At the r2SCAN with HSE06 band edges level, N vacancy in orthorhombic BeSiN2 (Pna21) (site 4a at 0.08 0.62 0.37, in the growth that favours it most) shows a formation energy with Fermi level at valence band top (charge -3) of 20.82 eV. According to r2SCAN+rVV10 shifted to the HSE06 gap, Cs2OsCl5F (#107) has a refractive index at long wavelengths of 1.80, an electronic permittivity of 3.24, a refractive index at 589 nm of 1.85, a birefringence at long wavelengths of 0.027, a birefringence at 589 nm of 0.021 and an onset of direct absorption at 1 per μm of 3.00 eV. At the r2SCAN level, strontium palladium fluoride (SrPdF6) (#148) shows a nearest neighbours (Pd–F) of 1.92 Å and a nearest neighbours (Sr–F) of 2.69 Å. According to r2SCAN, intermetallic BaSrSn (#62) has an isochoric specific heat at 298 K of 0.215 J/(g K). According to r2SCAN+rVV10, RaSn2O2(OH)2 (P21/m) has a mean electron mass of 0.83 electron masses. At the r2SCAN level, intermetallic Mg6AuZn2 (#164) shows an energy of formation of -0.15 eV per atom. At the r2SCAN level, a random mixed crystal of BaNbxTi1−xO3 (x = 0.25) (#221) shows a mean nearest neighbour distances (Nb–O) of 2.01 Å and a mean nearest neighbour distances (Ti–O) of 2.01 Å. According to r2SCAN with HSE06 band edges, Co on the Zr site in zirconium oxide (#137) (remark: further charges may be stable) has a transition level above valence band (-2/-3) of 5.70 eV. According to r2SCAN, strontium thulium tantalum oxide (Sr2TmTaO6) (#14) has a volume of 13.8 Å³ per atom. Experimentally, it has a volume of 13.90 Å³/atom (diffraction). According to r2SCAN+rVV10, C8H20I4N2O2Pb (C2/c) has a mean Bader basin volume (N) of 10.3 Å³, a mean Bader basin volume (H) of 6.0 Å³, a mean Bader basin volume (Pb) of 26.5 Å³, a mean Bader basin volume (C) of 7.7 Å³, a mean Bader basin volume (O) of 14.8 Å³ and a mean Bader basin volume (I) of 51.4 Å³. At the r2SCAN level, Al8SbAs7 (#216) (at 600 K) shows a lattice thermal conductivity of 24 W/(m K), an isotopically pure lattice thermal conductivity of 24 W/(m K), a lattice thermal conductivity in 100 nm grains of 9.9 W/(m K), a lattice thermal diffusivity of 14 mm²/s, an isochoric heat capacity of 1.70 MJ/(m³ K) and a heat capacity weighted anharmonic linewidth percent of frequency of 0.79. According to r2SCAN, intermetallic Ni2PdCu6 (#187) has a magnetisation of 0.074 T and a spin polarisation at Fermi level of -19 %.